{"formula": "Fe₄CoGa", "sg": "P4/mmm", "xc": "r²SCAN", "energy above the hull (EAH) [meV per atom]": 80, "cohesive energy [eV per atom]": 4.45, "electronic density of states at the Fermi level N(E_F) [per eV per atom]": 0.54, "γ_bare [mJ/(mol K²)]": 7.62, "mass density [g/cc]": 8.17}
{"formula": "HfTiO", "sg": "P2/c", "case": "2 + 2 superlattice", "xc": "PBEsol+DMFT", "Sommerfeld coefficient γ [mJ/(mol K²)]": 2.277}
{"formula": "K₃LuB₂₄", "sg": "Amm2", "xc": "r²SCAN", "energy above the hull (EAH) [meV per atom]": 0.0, "cohesive energy [eV per atom]": 5.75, "electronic density of states at the Fermi level N(E_F) [per eV per atom]": 0.09, "γ_bare [mJ/(mol K²)]": 5.9, "mass density [g/cc]": 3.13}
{"formula": "ordered MgAuSb₀.₅As₀.₅", "sg": "Pm", "xc": "r²SCAN", "energy above the hull (EAH) [meV per atom]": 30, "cohesive energy [eV per atom]": 3.07, "electronic density of states at the Fermi level N(E_F) [per eV per atom]": 0.12, "γ_bare [mJ/(mol K²)]": 0.87, "mass density [g/cc]": 8.27, "spin-orbit-corrected formation energy per atom [eV per atom]": -0.473}
{"formula": "La₃V₂N₆", "sg": "I4/mmm", "xc": "r²SCAN", "V(300 K) [Å³ per atom]": 13.98, "crystal density (300 K) [g/cc]": 6.51, "static bulk modulus [GPa]": 163, "bulk modulus of elasticity at 0 K [GPa]": 159, "bulk modulus of elasticity at 300 K [GPa]": 155, "heat capacity at constant pressure (T = 300 K) [J/(mol K)]": 224, "experimental value": "volume = 14.01 Å³/atom (diffraction)"}
{"formula": "ZrPd₄Pt₃", "sg": "Immm", "xc": "r²SCAN", "energy above the hull (EAH) [meV per atom]": 0.0, "cohesive energy [eV per atom]": 5.46, "electronic density of states at the Fermi level N(E_F) [per eV per atom]": 0.67, "γ_bare [mJ/(mol K²)]": 12.64, "mass density [g/cc]": 14.63, "spin-orbit-corrected formation energy per atom [eV per atom]": -0.549}
{"formula": "TiCr₂CN₂", "sg": "P3m1", "xc": "PBEsol+DMFT", "Sommerfeld coefficient γ [mJ/(mol K²)]": 16.974}
{"formula": "Tb(SO₄)F·H₂O", "sg": "P2₁/c", "xc": "r²SCAN", "vibrational entropy at 50 K [J/(mol K)]": 12, "vibrational entropy at 100 K [J/(mol K)]": 45, "vibrational entropy at 200 K [J/(mol K)]": 111, "vibrational entropy at 298 K [J/(mol K)]": 167, "vibrational entropy at 600 K [J/(mol K)]": 293, "vibrational entropy at 1000 K [J/(mol K)]": 402}
{"formula": "HfTi2Nb3", "sg": "P-1", "xc": "r²SCAN", "energy above the hull (EAH) [meV per atom]": 64, "cohesive energy [eV per atom]": 5.78, "electronic density of states at the Fermi level N(E_F) [per eV per atom]": 1.34, "γ_bare [mJ/(mol K²)]": 18.96, "mass density [g/cc]": 8.31, "spin-orbit-corrected formation energy per atom [eV per atom]": 0.051}
{"formula": "HfTiMoRh", "sg": "P4mm", "xc": "r²SCAN", "energy above the hull (EAH) [meV per atom]": 46, "cohesive energy [eV per atom]": 6.05, "electronic density of states at the Fermi level N(E_F) [per eV per atom]": 0.78, "γ_bare [mJ/(mol K²)]": 7.36, "mass density [g/cc]": 10.75, "spin-orbit-corrected formation energy per atom [eV per atom]": -0.522}
{"formula": "Rh₂CoSb", "sg": "I4/mmm", "xc": "PBEsol+DMFT", "Sommerfeld coefficient γ [mJ/(mol K²)]": 72.72}
{"formula": "AgGa₂", "sg": "I4/mcm", "xc": "r²SCAN", "energy above the hull (EAH) [meV per atom]": 114, "cohesive energy [eV per atom]": 2.74, "electronic density of states at the Fermi level N(E_F) [per eV per atom]": 0.36, "γ_bare [mJ/(mol K²)]": 2.55, "mass density [g/cc]": 7.60}
{"formula": "Ca₂AsI", "sg": "R3̄m", "xc": "LDA", "lowest zone-center optical phonon frequency (negative if imaginary) [1/cm]": 69.56, "linear CTE α_avg (300 K) [ppm/K]": 18.19, "linear thermal expansivity normal to the c-axis at 300 K [ppm/K]": 15.70, "CTE ∥ c at 300 K [ppm/K]": 23.17, "Grüneisen γ(300 K)": 1.481, "constant-pressure heat capacity (Cp) at 300 K [J/(mol K)]": 97.88}
{"formula": "TiAg", "sg": "Pm3̄m", "xc": "PBEsol+DMFT", "Sommerfeld coefficient γ [mJ/(mol K²)]": 19.790}
{"formula": "Rh3Sb", "sg": "I4/mmm", "xc": "r²SCAN", "energy above the hull (EAH) [meV per atom]": 59, "cohesive energy [eV per atom]": 4.94, "electronic density of states at the Fermi level N(E_F) [per eV per atom]": 0.57, "γ_bare [mJ/(mol K²)]": 5.36, "mass density [g/cc]": 11.74, "spin-orbit-corrected formation energy per atom [eV per atom]": -0.215}
{"formula": "As₁₁Ge₁₁Se₆₂Te₁₆ glass", "xc": "r²SCAN+rVV10", "remark": "a learned potential made the glass", "vibrational entropy (300 K) [k_B per atom]": 5.23, "zero-point vibrational energy [meV per atom]": 24.9}